Computed values

| compound | symmetry | system | theory | remark | result | experimental value |
|---|---|---|---|---|---|---|
| HfBH | R-3m | - | rev-vdW-DF2 | - | volume 9.2 Å³/atom | - |
| LiInGa | Pnma | - | r2SCAN | - | density 5.22 g/cm³; energy above competing phases 69 meV/atom; cohesive energy 2.49 eV/atom; states at Fermi level 0.21 per eV per atom | - |
| Nb2Ni4O9 | C2/c | - | r2SCAN+U | - | spin polarisation of a current along its best direction 0.0 %; largest altermagnetic splitting 0.00 eV; mean altermagnetic splitting 0.000 eV; lead of the best altermagnetic order over the best other -0.8 meV per magnetic atom | - |
| AlCu3Li2 | Pmmm | - | r2SCAN | - | density 5.11 g/cm³; cohesive energy 3.14 eV/atom; states at Fermi level 0.279 per eV per atom | - |
| Zn2(OH)4·3H2O | C2 | - | r2SCAN | - | volume 8.0 Å³/atom | - |
| trigonal Te | P3121 | -2% uniaxial strain along [1-100] | PBE+D3(BJ) | - | volume 31.6 Å³/atom | unstrained Te (P3221): volume 33.77 Å³/atom (diffraction) |
| Pb2SSe | R-3m | (11-20) face, 8.6 Å film | HSE03 | - | calculated smallest direct gap 1.772 eV | bulk PbS0.5Se0.5 (alloy, Fm-3m): band gap 0.33 eV (300 K) |
| vacancy-ordered double perovskite TiCs2Cl6 | - | - | PBE | - | net moment 0.00 μB/atom | - |
| alpha-KHF2 | I4/mcm | - | PBEsol | - | calculated smallest direct gap 7.152 eV | - |
| orthorhombic GeSe | - | - | r2SCAN, of the electrons alone | - | birefringence 0.190; refractive index 3.563 | refractive index 4.25 (at 589 nm) |
| Hf3LuN5 | Cm | - | r2SCAN+rVV10 | - | energy of formation -1.94 eV/atom | - |
| Ta3Nd2LaO12 | P21 | - | r2SCAN+rVV10 | 4f moments left out | net moment 0.00 μB/atom | - |
| Hg3Sr7S10 | Pm | - | r2SCAN | - | energy of formation -1.74 eV/atom | - |
| MnK2I6 | P21/c | - | r2SCAN | - | volume 39.2 Å³/atom | - |
| TaS2 | R-3m | 2D sheet, 5 layers | optB88-vdW | doubtful: it includes the strain energy of another functional's geometry | cleavage energy 0.40 J/m2 | - |
| α-Pt2Si | - | at 5 GPa | r2SCAN | - | density of states within about 0.2 eV of the Fermi level 0.238 states/eV per atom; mean Fermi velocity 10.98 10⁵ m/s | - |